When FeCoIrPt [P4mm] is calculated with r²SCAN, the magnetic moment is 0.0 μ_B/atom.
We ran HSE06+D3 on InSiTe3 [P-31m, no. 162] (ε_biax = +2.4% in the (0001) plane) and found that its lowest zone-centre optic mode frequency (negative when imaginary) is 32.74 cm⁻¹.
When TiO2-PbO-Bi2O3 glass (molar ratio 78.9:15.8:5.3) is calculated with r²SCAN (remark: a learned potential made the glass), the ε(0) is 31.9.
We ran r²SCAN+U+rVV10 on CsBiVI6 [P312] and found that its V_zz at the I nucleus is -30.5 ×10²¹ V/m², its asymmetry parameter of the electric field gradient at I is 0.86, its magnitude of e²qQ/h at the I site is 507 MHz and its frequency of the uppermost I NQR line is 137 MHz.
We ran r²SCAN on AgCuZn2Au2Si2Te8 [P-4] and found that its theoretical density is 6.42 g/cm³, its ΔE vs. competing phases is 40 meV/atom and its cohesive energy per atom is 2.95 eV atom⁻¹.
As measured, unstrained SiO2 (P3221) has a volume of 12.55 Å³/atom (diffraction). When SiO2 [Ia-3d] (+0.75% biaxial strain in the (111) plane) is calculated with r²SCAN, the atomic volume is 17 Å³ per atom.
When CsNpGeI6 [C2] is calculated with r²SCAN+rVV10, the magnitude of m_s(Np) with SOC is 3.71 μB and the net spin moment with SOC is 3.88 μB per formula unit.
When a (0001)-oriented surface of CaSnTeO6 [P-31c, no. 163] (terminated by half a layer of Ca over 3 O, from the bulk band edges) is calculated with r²SCAN, the E_vac − E_VBM is 5.9 eV.